Calculations on monoclinic KErBr<sub>4</sub> (P2/c) with r2SCAN meta-GGA yield a volume of 37.0 Å³/atom.
In the lab, Li2S (Fm-3m) shows a volume of 15.62 Å³/atom (diffraction). With MS2, we obtain for cubic lithium sulfide a volume of 15.2 Å³/atom.